{"formula": "LaYCu2O2S2", "sg": "P4mm", "xc": "r2SCAN", "wavenumber of the highest-lying longitudinal polar phonon [cm-1]": 578}
{"formula": "Cu2ZnSnSeS3", "sg": "P1", "xc": "r2SCAN", "hull distance [meV/atom]": 13, "crystal binding energy relative to isolated atoms [eV/atom]": 3.53, "density [g/cm3]": 4.90, "ΔH_f (incl. SOC) [eV/atom]": -0.544}
{"formula": "CaPb2SnSe4", "sg": "P2/m", "xc": "r2SCAN+rVV10", "effective mass of electrons [m0]": 0.14}
{"formula": "LiTlO2", "sg": "P-3m1", "case": "(0001) facet", "xc": "r2SCAN+rVV10", "γ_surf [J/m²]": 0.22}
{"formula": "K2ScUTe4", "sg": "P2/m", "xc": "HSE06", "computed minimum direct band gap [eV]": 1.08}
{"formula": "chalcopyrite LISe", "case": "temperature: 300, mass of: Li, mass: 63.5", "xc": "Boltzmann equation in the hybrid HSE06, with Li's mass set to 63.5", "direction-averaged lattice thermal conductivity κ_lat at 300 K from the HSE06 phonon BTE with one element's atomic mass altered [W/mK]": 4.82, "lattice thermal conductivity along the most conductive direction at 300 K from the Boltzmann transport equation (HSE06, atomic mass of one element changed) [W/mK]": 5.87, "smallest principal value of the HSE06 BTE lattice thermal conductivity tensor at 300 K with the mass of one element artificially altered [W/mK]": 4.30, "ratio of maximum to minimum directional lattice thermal conductivity at 300 K from the Boltzmann transport equation with HSE06 and a modified atomic mass for one element": 1.37, "directionally averaged lattice thermal conductivity of the isotopically pure crystal at 300 K from the Boltzmann transport equation using HSE06, with an altered atomic mass for one element [W/mK]": 4.92, "HSE06-BTE average phonon linewidth normalized by frequency at 300 K with mass substitution on one element [%]": 1.38}
{"formula": "Cs4Ag2SbP", "sg": "Amm2", "xc": "r2SCAN+rVV10 shifted to the HSE06 gap", "computed excess of the optical onset over the energy gap [eV]": 0.23, "photon energy hν at the 10 per micron onset of direct absorption [eV]": 2.26, "absorption coefficient at 589 nm from direct transitions [per μm]": 2.9, "ideal solar cell efficiency for a 0.5 μm thick absorber with direct absorption only [%]": 23.0}
{"formula": "CaMgAg4In2", "sg": "R-3m", "xc": "r2SCAN", "imaginary dielectric function ε_2 (interband only) at 0.5 eV": 61, "imaginary dielectric function ε_2 (interband only) at 0.75 eV": 29, "imaginary dielectric function ε_2 (interband only) at 1 eV": 22, "imaginary dielectric function ε_2 (interband only) at 1.25 eV": 25, "imaginary dielectric function ε_2 (interband only) at 1.5 eV": 22, "imaginary dielectric function ε_2 (interband only) at 2 eV": 20}
{"formula": "trigonal ZrS2 (0001) on an antifluorite Mg2Si (110) substrate", "xc": "r2SCAN+rVV10", "interface separation energy [J/m²]": 0.659, "shortest nearest-neighbour distance across the interface [angstrom]": 2.31, "interfacial dipole shift [eV]": 1.83}
{"formula": "a-Co–Ga–Zr–B (75 at.% Co, 12 at.% Ga, 7 at.% Zr and 6 at.% B)", "xc": "r2SCAN", "remark": "a learned potential made the glass", "harmonic heat capacity at 100 K [J/g·K]": 0.231, "harmonic heat capacity at 150 K [J/g·K]": 0.306, "harmonic heat capacity at 200 K [J/g·K]": 0.345, "harmonic heat capacity at 250 K [J/g·K]": 0.367, "harmonic heat capacity at 300 K [J/g·K]": 0.381, "harmonic heat capacity at 400 K [J/g·K]": 0.396}
{"formula": "FrWCl7", "sg": "P-1", "xc": "r2SCAN", "computed energy gap [eV]": 0.10}
{"formula": "alpha-silver gallate", "sg": "R-3m", "xc": "r2SCAN", "remark": "without LO-TO splitting", "top zone-centre optical mode [cm-1]": 670, "lab value": "highest zone-centre phonon = 674 cm⁻¹ (3-layer polytype, powder, Raman)"}
{"formula": "Cs2KPb2Cl7", "sg": "I4/mmm", "xc": "r2SCAN+rVV10 shifted to the HSE06 gap", "photon energy hν at the 1 per micron onset of direct absorption [eV]": 3.22, "computed excess of the optical onset over the energy gap [eV]": 0.00, "photon energy hν at the 10 per micron onset of direct absorption [eV]": 3.80, "absorption coefficient at 589 nm from direct transitions [per μm]": 0.00, "ideal solar cell efficiency for a 0.5 μm thick absorber with direct absorption only [%]": 2.7}
{"formula": "Rb2CoNi2S4", "sg": "Fmmm", "case": "neutral Co monovacancy, 36-site supercell", "xc": "r2SCAN", "computed largest energy gap near the Fermi level [eV]": 0.335, "computed energy of the lowest unoccupied state relative to the highest occupied state [eV]": 0.000}
{"formula": "Sn2Sb2Te5", "sg": "P-3m1", "xc": "r2SCAN+rVV10", "VB1–VB2 splitting [eV]": 0.48}
{"formula": "Ag3CuAl6", "sg": "P3m1", "xc": "MACE-MPA-0 (machine-learned potential)", "remark": "without LO-TO splitting", "top zone-centre optical mode [cm-1]": 298}